Calculated properties

Sr3Pd8Pt (R-3m)
functional: DFT-r2SCAN
unscreened Drude plasma frequency ħω_p: 2.76 eV
lowest of the three principal unscreened plasma energies: 2.08 eV
ħω of the lowest plasmon: 8.78 eV
−ε′/ε″ (633 nm): 0.25
opaque-surface solar absorptance α_sol: 41 %
luminous transmittance of a 10 nm thick film: 27 %

In2SnAu (Pm)
functional: r2SCAN+SOC
electronic DOS in a window of about ±0.2 eV centered on the Fermi energy: 0.374 states/eV per atom
mean Fermi velocity ⟨v_F⟩: 9.150 10⁵ m/s

PaK2I2Br4 (C2/m)
functional: r2SCAN+rVV10
I quadrupolar coupling constant C_Q (absolute value): 140 MHz
highest-frequency I NQR line: 42.0 MHz
Br-site V_zz: 4.24 ×10²¹ V/m²
EFG asymmetry parameter η at the Br site: 0.21
Br quadrupolar coupling constant C_Q (absolute value): 31.7 MHz
highest-frequency Br NQR line: 15.9 MHz

α-Zn3P2 (P42/nmc), +2.4% uniaxial strain along [001]
functional: DFT-PBEsol
volume per atom: 18.0 A^3/atom
experiment: unstrained Zn3P2 (P42/nmc): volume = 18.59 Å³/atom (diffraction)

cubic potassium hexachlororhenate(IV)
functional: r2SCAN+rVV10
dE_g/dP: -92.5 meV/GPa
calculated slope of E_g versus the natural logarithm of volume: 1.89 eV
calculated direct-gap volume deformation potential a_V: 1.37 eV
normalized volume derivative of the magnetic moment, (V/M)(dM/dV): 0.09
modulus of hydrostatic compression: 20.5 GPa
experiment: bulk modulus = 16.1 GPa

amorphous C72H28 (ρ = 2.044 g/cm³)
functional: r2SCAN+rVV10
remark: a learned potential made the glass; this method failed its lab check; its conductivities tend to be low
Allen–Feldman thermal conductivity κ_AF at room temperature: 1.29 W m-1 K-1
heat diffusivity at room temperature: 0.710 mm²/s

LaYCu4 (Immm)
functional: DFT-r2SCAN
volume per atom: 19.4 A^3/atom

Sc4YS5 (Immm)
functional: DFT-r2SCAN
elastic tensor component C11: 176 GPa
elastic tensor component C12: 31.4 GPa
elastic tensor component C13: 105 GPa
elastic tensor component C22: 248 GPa
elastic tensor component C23: 31.6 GPa
elastic tensor component C33: 178 GPa

copper selenophosphate (Cu3PSe4) (I-42m)
functional: DFT-r2SCAN
total magnetic moment per atom: 0.00 μB per atom

SrCaIr4 (F-43m)
functional: DFT-r2SCAN
unsigned on-site spin magnetic moment (Ir, w/ SOC): 0.13 μ_B
total spin moment (SOC included): 0.48 μB per formula unit

ordered Sr0.5Ca0.5Au2Sn (R-3m)
functional: DFT-r2SCAN
Sr-site V_zz: -0.12 ×10²¹ V/m²
EFG asymmetry parameter η at the Sr site: 0.00
Sr quadrupolar coupling constant C_Q (absolute value): 0.859 MHz
highest-frequency Sr NQR line: 0.143 MHz
Ca-site V_zz: 0.16 ×10²¹ V/m²
EFG asymmetry parameter η at the Ca site: 0.00

CuBa2TeO6 (I4/mmm)
functional: DFT-HSE06
calculated band gap: 2.97 eV

MgCaBaSbP (Cmc21), La_Ca center
functional: r2SCAN+rVV10 with HSE06 band edges
(+1/0) level relative to the valence band maximum: 1.28 eV
donor ionization energy (+1/0): 0.02 eV

CsSrFe2Br8 (P-1)
functional: r2SCAN+U+rVV10
Fe–Br nearest-neighbor distance: 2.32 Å
Sr–Br nearest-neighbor distance: 2.94 Å
Cs–Br nearest-neighbor distance: 3.58 Å

FeLiRb2F6 (Fm-3m)
functional: r2SCAN+U
hull distance: 0.0 meV per atom
ρ: 4.19 g/cm3

Ni3Mg2Sb (R-3m), Mössbauer signal from 121Sb nuclei
functional: DFT-r2SCAN
δ_IS (Sb, rel. to InSb): 2.70 mm/s
Sb Mössbauer quadrupole coupling constant e²qQ: 5.10 mm/s
Sb-site V_zz: -11.6 ×10²¹ V/m²
EFG asymmetry parameter η at the Sb site: 0.00